r2SCAN gives K4CuMg3F12 (Im-3m, #229) a net spin moment of 0.1 Bohr magnetons per atom. r2SCAN gives Li4BaP2 (R-3m, #166) a net spin moment of 0.0 Bohr magnetons per atom. r2SCAN predicts that V5Mn (Cmmm, #65) has a net spin moment of 0.0 Bohr magnetons per atom. rVV10 gives Mn4Co3Ni (I4/mmm, #139) a net spin moment of 2.1 Bohr magnetons per atom. r2SCAN+rVV10 predicts that CuAlGe2P4 (I-4, #82) has a net spin moment of 0.0 Bohr magnetons per atom. r2SCAN gives UAsSe (P4/nmm, #129) a net spin moment of 0.9 Bohr magnetons per atom. Experimentally, UAsSe (P4/nmm) has a saturation moment per atom of 0.43 μB (4.2 K, spontaneous moment from easy-axis magnetisation). r2SCAN+U+rVV10 predicts that AlCrCl6 (C2, #5) (remark: the magnetic order is undecided) has a net spin moment of 0.4 Bohr magnetons per atom. r2SCAN+U gives Li2Co(CO3)(SO4) (P2_1/m, #11) a net spin moment of 0.0 Bohr magnetons per atom. r2SCAN+rVV10 predicts that Ag2SeO4 (Fddd, #70) has a net spin moment of 0.0 Bohr magnetons per atom. r2SCAN+rVV10 predicts that Tl4VSe4 (I-42m) has a net spin moment of 0.1 Bohr magnetons per atom. TM predicts that CuAl2-type FeGe2 (-0.8% uniaxial deformation along [001]) has a net spin moment of 0.4 Bohr magnetons per atom. r2SCAN gives SrPd4F12 (Im-3, #204) a net spin moment of 0.0 Bohr magnetons per atom.